DFT results

At the r2SCAN+rVV10 level, orthorhombic As₃BiGa₄ [Amm2] (300 K) shows a cubic anharmonic force as a percentage of the harmonic force at classical thermal displacements of 17, a percentage share of four-phonon interactions in the scattering of heat-conducting phonons of 13 and a tunnelling contribution as a percentage of thermal conductivity of 1.
At the r²SCAN level, Ag3CuS2 [P1] shows an elastic constant C11 of 86.9 GPa, an elastic constant C12 of 43.5 GPa, an elastic constant C13 of 67.6 GPa, an elastic constant C22 of 37.0 GPa, an elastic constant C23 of 45.0 GPa and an elastic constant C33 of 87.8 GPa.
According to r²SCAN, trigonal LaNi₂P₂Zr [P3̄m1] has an unscreened free-electron (Drude) plasma energy of 3.42 eV, a minimum Drude plasma frequency over polarization directions of 2.56 eV, a ħω of the lowest plasmon of 15.68 eV, a solar energy absorption of an opaque layer of 54 %, a luminous transmittance T_lum for a 10 nm thin film of 34 % and a spectral width of the hyperbolic regime of 0.00 eV.
According to r²SCAN, chalcopyrite As₂CdSn [I4̄2d] ((100) in-plane biaxial strain of -1.5%, no out-of-plane cell relaxation) (remark: without LO-TO splitting) has a highest-frequency Γ mode without LO–TO splitting of 236 cm-1.
At the r2SCAN's bands fitted to HSE06's (with spin-orbit coupling) level, monoclinic AgGaS₃Zn [Cm] shows an Eg used (HSE06+SOC) of 1.93 eV.
At the GGA-PBEsol level, tetragonal InNbTi₂ [P4/mmm] shows a direction-averaged ρλ of 9.952 10⁻¹⁶ Ω m², a resistivity–mean free path product in the basal plane of 7.997 10⁻¹⁶ Ω m², a product of resistivity and electron mean free path along the c direction of 19.47 10⁻¹⁶ Ω m², an isotropic Poisson ratio (VRH) of 0.303, a vL (polycrystal) of 5.224 km/s and a shear sound speed (polycrystalline) of 2.777 km/s.
At the r2SCAN+rVV10 level, trigonal Br₃H₂IU₂ [P3m1] shows an average volume per atom of 25.1 A^3/atom.
At the r²SCAN level, trigonal N₄TiVZr₂ [P3m1] shows an average volume per atom of 10.5 A^3/atom.
At the HSE level, rock-salt CdSe ((110) in-plane biaxial strain of +2.4%) shows an energy difference ΔE with respect to the unstrained lattice of 9.490 meV/atom and a half-trace of the in-plane stress tensor (compression negative) of 2.687 GPa.
At the r2SCAN+rVV10 level, C8H10O5 [P21] shows a bulk modulus divided by modulus of rigidity of 2.01, a longitudinal wave velocity of 4.10 km/s, a vt of 2.24 km/s, an average elastic wave velocity vm of 2.50 km/s, a Debye temperature of 368 K and a theoretical minimum κL of 1.2 W/(m K).
According to r2SCAN+U, hexagonal AuCoO₂ [P6₃/mmc] has a 1D u_rms(Co) at 0 K of 0.032 Å, a 1D u_rms(Au) at 0 K of 0.029 Å and a 1D u_rms(O) at 0 K of 0.047 Å.
At the r2SCAN+rVV10 level, R-3m Bi4Se3(0001) on R-3c Ga2O3(0001) (remark: this method failed a lab check: work of separation) shows a W_sep of 0.479 J/m2.
When AsO4Y (I41/amd) is measured, the volume is 12.40 Å³/atom (diffraction). According to r2SCAN+rVV10, zircon-type AsO₄Y has an average volume per atom of 13.0 A^3/atom.
At the r2SCAN+U level, CuFeCm2O6 [P21/c] shows an occupation number n_5f per Cm atom of 7.1, a centroid of the occupied Cm 5f PDOS (VBM set to zero) of -1.01 eV, an O 2p orbital occupancy per atom of 4.9 and an oxygen 2p band centre (filled states only, valence band top at zero) of -2.89 eV.
According to r²SCAN, MgPdBi [F-43m] has a bulk modulus B of 79 GPa.
According to HSE, tetragonal ordered Rb₀.₅Na₀.₅InSi [P4mm] has a near-Fermi-level density of states (DOS, window half-width ≈ 0.2 eV) of 0.126 states/eV per atom.
According to r2SCAN+rVV10, monoclinic La₃ScTe₆Y₂ [C2/m] has an elastic constant C11 of 148 GPa, an elastic constant C12 of 20.2 GPa, an elastic constant C13 of 26.4 GPa, an elastic constant C22 of 97.5 GPa, an elastic constant C23 of 74.7 GPa and an elastic constant C33 of 92.4 GPa.
According to GFN1-xTB (tight binding), monoclinic ordered ZrSe₂.₅S₀.₅ [Pm] has a lowest optical-branch frequency at the BZ center (negative for an imaginary mode) of 44.11 cm-1.
At the GGA-PBEsol level, BaAuSn [P-6m2] shows a bulk modulus B of 43 GPa.
According to r²SCAN, neutral v_{Sb} in cubic Nb₃Sb [Pm3̄n] (32-atom simulation cell) has a near-Fermi-level density of states (DOS, window half-width ≈ 0.4 eV) of 0.881 states/eV per atom.
According to r2SCAN+rVV10, orthorhombic BaSe₃Te(100) [Pnma] (Te termination above 3 Se) has an outward relaxation of surface Te atoms relative to the slab center of -0.08 Å.
According to r2SCAN+rVV10, the 119Sn Mössbauer spectrum of monoclinic HfNa₂SnTe₄ [P2/m] has an isomer shift at Sn nuclei (CaSnO₃ or SnO₂ standard) of 3.56 mm/s, a Sn quadrupole splitting of -0.16 mm/s, a Vzz(Sn) of 1.89 ×10²¹ V/m² and a (Vxx − Vyy)/Vzz at the Sn site of 0.23.
According to r2SCAN+U, rhombohedral Ba₂CoLa₂O₁₂Te₂(011̄5) [R3̄] (LaO₂ termination above Ba) has an E_surf of 1.28 J/m2.
At the r2SCAN+U level, monoclinic Bi₂CrO₆Zn [Cm] shows an elastic constant C44 of 38.1 GPa, an elastic constant C55 of 39.5 GPa, an elastic constant C66 of 86.1 GPa, an elastic constant C15 of -12.0 GPa, an elastic constant C25 of -6.2 GPa and an elastic constant C35 of 10.9 GPa.